Calculated properties

SrPdF6 (strontium palladium fluoride) (Fm-3m) | r2SCAN meta-GGA | mean atomic volume 19.9 Å3/atom
Cu3AlP2 (copper aluminum phosphide) (Pna21) | r2SCAN+rVV10 | mean atomic volume 15.1 Å3/atom
CuZnW2O8 (P1) | r2SCAN+U | mean atomic volume 11.1 Å3/atom
In2BiSbSe4 (P2/m) | DFT-LDA | mean atomic volume 26.0 Å3/atom
TaPt8 (I4/mmm), -0.8% uniaxial strain along [100] | vdW-DF2 | mean atomic volume 17.3 Å3/atom
PuOBr (P4/nmm) | r2SCAN+rVV10 | mean atomic volume 20.0 Å3/atom; vs observed: volume = 20.41 Å³/atom (diffraction)
TiVN (P4/nmm) | MACE-MPA-0 (machine-learned potential) | mean atomic volume 11.0 Å3/atom
LaTi2Al20 (Fd-3m) | BLYP | mean atomic volume 18.3 Å3/atom; vs observed: volume = 17.52 Å³/atom (298 K, diffraction)
hafnon (HfSiO4) | r2SCAN meta-GGA | mean atomic volume 10.7 Å3/atom; vs observed: volume = 10.73 Å³/atom (diffraction)
CaNi2As2 (P4/nmm), -1.5% biaxial strain in the (001) plane | PET-OMAD-S (machine-learned potential) | mean atomic volume 15.8 Å3/atom
SiGe (P3m1) | PET-OMat-S (machine-learned potential) | mean atomic volume 22.0 Å3/atom
LiRhF4 (lithium rhodium fluoride) (Cmmm) | rVV10 | mean atomic volume 11.4 Å3/atom
Y2SnGe (yttrium tin germanide) (C2/m), 4 + 4 superlattice | r2SCAN meta-GGA | mean atomic volume 25.1 Å3/atom
α-AgSbS2 (C2/c), -1.2% biaxial strain in the (100) plane | r2SCAN meta-GGA | mean atomic volume 23.9 Å3/atom; vs observed: unstrained AgSbS2 (C2/c): volume = 23.17 Å³/atom (diffraction)
2H-BaNiO3 | vdW-DF3-opt2 | mean atomic volume 13.2 Å3/atom; vs observed: volume = 13.20 Å³/atom (diffraction)
intermetallic Co3Ga (Fm-3m) | r2SCAN meta-GGA (remark: doubtful) | mean atomic volume 11.4 Å3/atom
intermetallic CoPdNi (Imm2) | DFT (PBEsol) | mean atomic volume 11.9 Å3/atom
Ca2Sn2SiP (P4mm) | mBEEF | mean atomic volume 26.9 Å3/atom
InAlSb2 (indium aluminum antimonide) (Pmmn) | r2SCAN meta-GGA | mean atomic volume 25.3 Å3/atom
intermetallic Fe3Ni6Zn (P21/m) | r2SCAN meta-GGA | mean atomic volume 11.1 Å3/atom
intermetallic Ti4Zn (I4/mmm) | r2SCAN+D3(BJ)-ATM | mean atomic volume 16.3 Å3/atom
B2 RhGa (Pm-3m) | PET-MAD (a learned potential that was trained on r2SCAN), at its own relaxed structure and not DFT's | mean atomic volume 13.5 Å3/atom; vs observed: volume = 13.55 Å³/atom (diffraction)
intermetallic PaPt5 (F-43m) | r2SCAN meta-GGA | mean atomic volume 17.4 Å3/atom
VPdPt (Pmmn), 2 + 2 superlattice | vdW-DF3-opt2 | mean atomic volume 14.3 Å3/atom